Simulation summary

At the r²SCAN level, AlCrTi in Amm2 shows a magnetization M of 0.00 μB/atom.
According to r²SCAN+U, In2NiGeO6 in R3 has a magnetization M of 0.00 μB/atom.
According to r²SCAN+rVV10, CoCeTlS3 in P21/m has a magnetization M of 0.00 μB/atom.
According to BEEF-vdW, mackinawite (ferrous sulfide) in P4/nmm has a magnetization M of 0.00 μB/atom.
At the r²SCAN+rVV10 level, Os2OBr8 in C2/m shows a magnetization M of 0.00 μB/atom.
At the r²SCAN+U level, V6Fe4Ca3O24 in P-1 shows a magnetization M of 0.00 μB/atom.
According to r²SCAN, ruthenium monophosphide in P-1 has a magnetization M of 0.00 μB/atom.
At the r²SCAN+U level, W2CoYO8 in P2 shows a magnetization M of 0.00 μB/atom.
At the r²SCAN level, NbSm3O7 in P21/c (remark: 4f moments left out) shows a magnetization M of 0.00 μB/atom.
According to r²SCAN+rVV10, BiCe2Tl3S6 in C2/m has a magnetization M of 0.00 μB/atom.
According to r²SCAN+rVV10, Bi2Ca in Cmmm has a magnetization M of 0.00 μB/atom.
At the r²SCAN+rVV10 level, NbAuCu2Te4 in P-42m shows a magnetization M of 0.00 μB/atom.
At the AM05 level, L12 Ni3Cr in Pm-3m shows a magnetization M of 0.54 μB/atom.
According to r²SCAN+U+rVV10, Bi2CoSnO6 in Pc has a magnetization M of 0.00 μB/atom.
According to r²SCAN, Ga9Ni4Ti11 in Cmmm has a magnetization M of 0.17 μB/atom.
According to r²SCAN+U+rVV10, C2H7Cl2MnNO2 in C2/c has a magnetization M of 0.00 μB/atom.
At the r²SCAN level, Cu3GdPb2Sr2O8 in P4/mmm shows a magnetization M of 0.00 μB/atom.
At the HISS level, FeCo4Pt in P6/mmm (+3% shear strain between [0001] and [11-20]) shows a magnetization M of 1.86 μB/atom.
According to r²SCAN, Sn2TiO4 in C2/m has a magnetization M of 0.00 μB/atom.
At the r²SCAN level, Mn2Ir5SiB2 in P4/mbm shows a magnetization M of 0.00 μB/atom.
At the HSE level, L10 NiPd in P4/mmm shows a magnetization M of 0.75 μB/atom.
According to r²SCAN, Zn5Ru in Cmmm has a magnetization M of 0.00 μB/atom.
In the lab, NiTiO3 (R-3) shows a saturation moment per atom of 0.446 μB (in a saturating field, 1.5 K, pulsed-field magnetisation). At the r²SCAN+U level, NiTiO3 in P1 shows a magnetization M of 0.30 μB/atom.
At the r²SCAN+rVV10 level, Lu2OsIn in P4/mmm shows a magnetization M of 0.00 μB/atom.